Sr0.5Ba0.5ZrO3/PbSnO3, pseudomorphic on LaInO3(001); a dielectric-dependent hybrid + spin-orbit coupling; ΔEv (Sr0.5Ba0.5ZrO3 relative to PbSnO3): -0.813 eV; calculated energy gap of Sr0.5Ba0.5ZrO3: 5.492 eV; calculated energy gap of PbSnO3: 2.993 eV
Yb2CrH6 in Fm-3m, cubic; r²SCAN; total magnetic moment per atom: 0.22 μ_B/atom
heazlewoodite-type nickel subselenide; r²SCAN; C11: 199 GPa; C12: 101 GPa; C13: 65.6 GPa; C33: 197 GPa; C44: 51.7 GPa; C14: 3.8 GPa
Co2SnAs in P21/c, monoclinic; r²SCAN; total magnetic moment per atom: 0.00 μ_B/atom
CaCuBi2 in P4/nmm, tetragonal; r2SCAN+rVV10; electronic DOS at the Fermi energy: 0.39 per eV per atom
Sc2BiSe in R-3m, (10-14) surface; r²SCAN; workfunction: 3.54 eV
La2NiAu3Ge4 in P-4m2, tetragonal; r²SCAN; Vzz(La): 4.43 ×10²¹ V/m²; asymmetry parameter η of the La EFG tensor: 0.17; absolute value of eQV_zz/h at the lanthanum nucleus: 22.0 MHz; frequency of the uppermost La NQR line: 4.71 MHz; Vzz(Ni): -0.60 ×10²¹ V/m²; asymmetry parameter η of the Ni EFG tensor: 0.00
BaMgIn2Sn in Imm2, 119Sn Mössbauer spectrum; r²SCAN; Sn isomer shift δ (vs. CaSnO3 or SnO2): 1.97 mm/s; Sn quadrupole splitting: 1.35 mm/s; Vzz(Sn): -16.3 ×10²¹ V/m²; asymmetry parameter η of the Sn EFG tensor: 0.14
Sr6InSi2 in Immm, orthorhombic; r²SCAN; shortest Si–Si bond length: 2.43 Å; first-neighbor distance r(Sr–Si): 3.18 Å; first-neighbor distance r(Sr–In): 3.51 Å
Ta5Mn in Cmmm, orthorhombic, -4.5% biaxial strain in the (001) plane, other dimensions held; GGA-PBEsol; DOS within ~0.2 eV of EF: 0.877 states/eV per atom; ΔE vs. the undeformed cell: 113.1 meV per atom; mean biaxial stress (tension positive): -27.05 GPa
CaLa2Au2 in P4/mbm, tetragonal; r²SCAN; imaginary part of the interband dielectric function at 0.5 eV: 84; imaginary part of the interband dielectric function at 0.75 eV: 51; imaginary part of the interband dielectric function at 1 eV: 34; imaginary part of the interband dielectric function at 1.25 eV: 25; imaginary part of the interband dielectric function at 1.5 eV: 23; imaginary part of the interband dielectric function at 2 eV: 11
LaPdSbO6 in P312, trigonal, N_O; HSE; (0/−) CTL above the VBM: 2.56 eV; (0/−) CTL below the CBM: 0.99 eV
Ag3Zn2F8 in C2/m; r2SCAN shifted to the HSE06 gap; refractive index for 589 nm light polarised parallel to the b-axis: 1.33; refractive index (589 nm, 8° from c): 1.68; refractive index at 589 nm nearly normal to the bc plane: 1.75
palladium(IV) oxide in P63mc, hexagonal, +1.5% biaxial strain in the (0001) plane, other dimensions held; PET-OMat-S+D3(BJ) (machine-learned potential); ΔE vs. the undeformed cell: 5.826 meV per atom; mean biaxial stress (tension positive): 5.271 GPa
FeTa2Ga2 in P4/mbm, tetragonal; rSCAN (remark: doubtful: it includes the strain energy of another functional's geometry); formation energy from the elements: -0.13 eV atom⁻¹
(0 1 0)-oriented C12H12BIN8Pb surface in P-1, triclinic, I-terminated, with N beneath, from the bulk band edges; HSE; surface EA: 1.88 eV
Pd5SnGe in P4/mmm; r²SCAN; DOS within ~0.4 eV of EF: 0.206 states/eV per atom
calcium zirconium trioxide in R3c, rhombohedral; r²SCAN; volume per atom: 13.2 Å³ per atom [measured: CaZrO3 (Pm-3m): volume 12.99 Å³/atom (diffraction)]
ScAgZn in P63/mmc, hexagonal; r²SCAN; C_abs/V of a small sphere in water (400–700 nm): 25 μm²/μm³; C_abs/V of a small sphere in water (700–1350 nm): 5.8 μm²/μm³
AcAg2Zn3 in P6/mmm, hexagonal; r²SCAN; spectral position of the reflectivity minimum: 560 nm; R_min at the reflectivity dip: 58 %
MgRhF6 in C2/m, monoclinic; r2SCAN+rVV10; energy above the ground-state hull: 47 meV per atom; E_coh per atom: 4.11 eV atom⁻¹; density: 4.17 g/cc
NbNi5Pt2 in Pbam, orthorhombic; r²SCAN; first-neighbor distance r(Ni–Pt): 2.56 Å; shortest Ni–Ni bond length: 2.58 Å; first-neighbor distance r(Nb–Ni): 2.60 Å
SmCrB4 in Pbam, orthorhombic; r²SCAN; maximum atomic-sphere spin moment excluding 4f moments: 1.77 μB; E(best non-AM order) − E(best AM order): -225 meV per magnetic atom
Y2CuAl2 in C2/m; r²SCAN; Y 4d projected DOS at the Fermi level (states/eV per Y atom): 0.78; Cu 3d projected DOS at the Fermi level (states/eV per Cu atom): 0.10; Al 3p projected DOS at the Fermi level (states/eV per Al atom): 0.40
CeCuF5 in C2/c, monoclinic; r²SCAN; calculated band-gap energy: 0.00 eV
Ni6Ga4AlSi in I4/mmm, tetragonal; r²SCAN; lowest zone-center optical phonon frequency (negative if imaginary): 99.45 1/cm
CaCdOS in P63mc, hexagonal; MACE-MPA-0+D3(BJ) (machine-learned potential); lowest zone-center optical phonon frequency (negative if imaginary): 44.57 1/cm
Ag2CdSiTe3S in Cm; r2SCAN+rVV10; shear modulus of elasticity: 14.4 GPa; Young's modulus (Y): 39.1 GPa; Poisson ratio: 0.36; density: 5.64 g/cc; incompressibility K: 47.2 GPa; Ranganathan–Ostoja-Starzewski anisotropy index: 0.81
Cs2RaP2O6 in R-3m, rhombohedral; r2SCAN shifted to the HSE06 gap; refractive index n (λ → ∞): 1.68; electronic part of the relative permittivity (εel): 2.83; refractive index n (λ = 589 nm): 1.70; optical anisotropy Δn in the long-wavelength limit: 0.007; Δn at 589 nm: 0.006; νd: 54
moganite (silicon(IV) oxide), +1.6% biaxial strain in the (010) plane; r²SCAN; maximum first-shell bond length around oxygen: 1.623 Å; εzz (z normal to the (010) plane): 0.107 %
Dy2Te5O13 in P-1; r2SCAN+rVV10 shifted to the HSE06 gap (remark: 4f levels left out); photon energy at which the direct absorption coefficient reaches 1 μm⁻¹: 4.27 eV; calculated absorption threshold measured from the band-gap energy: 0.09 eV; photon energy at which the direct absorption coefficient reaches 10 μm⁻¹: 4.47 eV; absorption coefficient at 589 nm from direct transitions: 0.00 per μm; ideal solar cell efficiency η (thickness L = 0.5 μm, direct absorption): 0.0 %
In2Al2AsBi3 in P-4m2, tetragonal; LDA; lowest zone-center optical phonon frequency (negative if imaginary): 20.64 1/cm